r2SCAN meta-GGA gives the 119Sn Mössbauer resonance in orthorhombic Sn2Pd3As [Cmc2_1] an isomer shift at Sn nuclei (CaSnO3 or SnO2 standard) of 2.16 mm/s, a quadrupole splitting (QS) at the Sn site of 1.59 mm/s, an electric field gradient V_zz at Sn of -16.8 ×10²¹ V/m² and an EFG asymmetry (Sn) of 0.96.
GGA-PBEsol gives a (11-20) slab of rhombohedral Al2NiSr [R3m] (thickness t = 10.5 Å) a γ_surf of 1.09 J/m^2.
r2SCAN+rVV10 predicts that ZnAl2TaS6 [Imma] has a ρ_calc of 4.40 g/cm3, a formation energy ΔE_cp relative to the most competing phases of 55 meV/atom and a cohesive energy of 4.76 eV atom⁻¹.
r2SCAN meta-GGA predicts that simonite (HgTlAs3S6) has an electric field gradient V_zz at Tl of 9.32 ×10²¹ V/m² and an EFG asymmetry (Tl) of 0.78.
GGA-PBEsol predicts that trigonal lead metaantimonate [P-31m] has a low-frequency dielectric constant of 16.2.
r2SCAN+rVV10 gives 1T-SnSe2 [P-3m1] a net magnetic moment μ of 0.00 μB/atom.
r2SCAN meta-GGA predicts that HgMg4Se2Te3 [R3m] (+0.8% uniaxial strain along [11-20]) has a hole effective mass m_h* harmonically averaged over directions of 0.296 m_e, a strain energy of 0.254 meV/atom and a uniaxial stress σ (positive in tension) of 0.333 GPa.
r2SCAN meta-GGA gives the neutral V_Cu defect in L12 AlCu3 (Cu-rich growth conditions) an E_f of 1.10 eV.
GGA-PBEsol gives tetragonal hafnium titanate [I4_1md] (remark: doubtful: two programs disagree under PBEsol; without LO-TO splitting) a highest optical phonon frequency at Γ of 798 cm-1.
r2SCAN+U+rVV10 predicts that trigonal MnHoCsCl6 [P312] has a mean atoms-in-molecules (AIM) basin volume for Cs of 39.1 Å³, a mean atoms-in-molecules (AIM) basin volume for Ho of 14.6 Å³, a mean atoms-in-molecules (AIM) basin volume for Mn of 11.3 Å³ and a mean atoms-in-molecules (AIM) basin volume for Cl of 33.5 Å³.
GGA-PBEsol predicts that orthorhombic MoTa5 [Cmmm] has a Debye temperature from elastic wave velocities of 263.0 K.
r2SCAN+rVV10 gives orthorhombic YNaCs2Sb2 [Ibam] (at a temperature of 300 K) a cubic anharmonic force as a percentage of the harmonic force at classical thermal displacements of 23, a four-phonon percentage of the total scattering rate of heat-carrying phonons of 12 and a percentage of lattice thermal conductivity from wave-like tunnelling of 6.
r2SCAN+rVV10 predicts that hexagonal LiSrAs [P6_3/mmc] has a cell volume per atom of 23.6 Å3/atom. When LiSrAs (Pnma) is measured, the volume is 23.13 Å³/atom (295 K, diffraction).
r2SCAN meta-GGA gives hexagonal Pt3Y [P6_3/mmc] a 4d-projected electron count per Y site in the occupied bands of 2.2, an occupied Y 4d band centre relative to E_F of -3.13 eV, a 5d-projected electron count per Pt site in the occupied bands of 9.0 and an occupied Pt 5d band centre relative to E_F of -2.99 eV.
r2SCAN+rVV10 predicts that ML WSSe (Se side down) on a TaC(100) electrode has a work of adhesion W_adh for rigid separation of 0.551 J/m^2, a sheet-to-surface distance of 3.21 Å, a work function Φ of the contact of 3.608 eV and a change in E_vac after adding the 2D layer of 0.856 eV.
RPBE gives rock-salt BaSe [Fm-3m] (remark: of the electrons alone, at long wavelengths) a n of 2.24 and an optical anisotropy Δn of 0.000. Experimentally, it has a refractive index of 2.268 (cubic, at 589 nm, 298 K).
r2SCAN meta-GGA predicts that Ti2MnPtSb2 [R3m] has a 3d-projected electron count per Ti site in the occupied bands of 2.9, an occupied Ti 3d band centre relative to E_F of -1.75 eV, a 3d-projected electron count per Mn site in the occupied bands of 6.0, an occupied Mn 3d band centre relative to E_F of -1.96 eV, a 5d-projected electron count per Pt site in the occupied bands of 9.0 and an occupied Pt 5d band centre relative to E_F of -4.49 eV.
r2SCAN+rVV10 gives monoclinic TbKGeS4 [P2_1] (at a temperature of 300 K) a lattice thermal conductivity κ_L of an individual 100 nm crystallite along the a axis of 1.2 W/(m·K), an intragranular κ_lat along the b axis (grain size 100 nm) of 1.1 W/(m·K) and a single-grain lattice thermal conductivity κ_l (c axis, 100 nm grain) of 0.53 W/(m·K).
r2SCAN meta-GGA gives a (001) slab of tetragonal Ir3RuLa2P4 [P-4m2] (top layer half a plane of La, then P) a work function φ of 1.67 eV.
r2SCAN meta-GGA predicts that monoclinic Zn11AuSr [C2/m] has an absorption cross section per particle volume (C_abs/V) for a small sphere immersed in water, 400 to 700 nm of 10 μm²/μm³ and an absorption cross section per particle volume (C_abs/V) for a small sphere immersed in water, 700 to 1350 nm of 2.7 μm²/μm³.
r2SCAN meta-GGA gives hexagonal CuZr5Sb3 [P6_3/mcm] a reflectance at 450 nm of 41 %, a reflectance at 550 nm of 51 %, a reflectance at 633 nm of 50 % and a reflectance at 650 nm of 50 %.
r2SCAN meta-GGA predicts that monoclinic RhBa3C4 [C2/m] has a ΔE_f of -0.22 eV atom⁻¹.
r2SCAN meta-GGA gives the neutral V_F defect in weberite GaCuNa2F7 (8f site at (0.12, 0.33, 0.05), F-rich conditions) an E_f of 3.51 eV.
r2SCAN+rVV10 with HSE06 band edges gives P(010) (Cmce)/ErNiSb(110) (F-43m) (remark: 4f levels left out) a valence band offset (film relative to the substrate) of 0.24 eV and a conduction band offset (film relative to the substrate) of 0.24 eV.
r2SCAN meta-GGA predicts that cubic Cu3CaGe4O12 [Im-3] has a single-crystal elastic constant C11 of 429 GPa, a single-crystal elastic constant C12 of 137 GPa and a single-crystal elastic constant C44 of 136 GPa.
r2SCAN+rVV10 gives rhombohedral RuAg2TlCl6 [R-3] an unsigned on-site spin magnetic moment (Ru, w/ SOC) of 0.70 μB.
r2SCAN meta-GGA gives orthorhombic Ni4Sc3Ge4 [Immm] a single-crystal elastic constant C11 of 246 GPa, a single-crystal elastic constant C12 of 87.8 GPa, a single-crystal elastic constant C13 of 80.3 GPa, a single-crystal elastic constant C22 of 264 GPa, a single-crystal elastic constant C23 of 68.4 GPa and a single-crystal elastic constant C33 of 274 GPa.
r2SCAN+rVV10 shifted to the HSE06 gap predicts that orthorhombic ZnTmCsTe3 [Cmcm] (remark: 4f levels left out) has a calculated E_onset − E_g of 0.32 eV, an energy at which direct absorption first reaches 10 per micrometre of 2.99 eV, an absorption coefficient at 589 nm from direct transitions of 0.00 per μm and a maximum theoretical PV efficiency for a 0.5-micrometer-thick absorber (direct absorption only) of 13.5 %.
r2SCAN with HSE06 band edges predicts that interstitial Ge in K2NiF4-type Ca2GeO4 [I4/mmm] has an unpaired-spin count for q = +4 of 0.00, an unpaired-spin count for q = +2 of 0.00, an unpaired-spin count for q = 0 of 0.00, an unpaired-spin count for q = -1 of 1 and an unpaired-spin count for q = -2 of 0.00.
sX-LDA predicts that cotunnite-type calcium difluoride has a calculated direct gap E_g,dir of 9.953 eV. In the lab, CaF2 (Fm-3m) shows a smallest direct gap of 12.1 eV (far-UV reflectance).
r2SCAN meta-GGA gives rhombohedral RhLaBa3O6 [R-3c] a bulk modulus B of 103 GPa.
r2SCAN meta-GGA gives triclinic Bi6CdO20P4 [P-1] an electric field gradient V_zz at Cd of 9.56 ×10²¹ V/m² and an EFG asymmetry (Cd) of 0.91.